{"formula": "Cs3AuSn4", "sg": "Pmmn", "xc": "r2SCAN", "average volume per atom [Å³ per atom]": 44}
{"formula": "Bi2Ge3O9", "sg": "P63/m", "xc": "PBE0", "average volume per atom [Å³ per atom]": 15, "experiment": "volume = 14.86 Å³/atom (diffraction)"}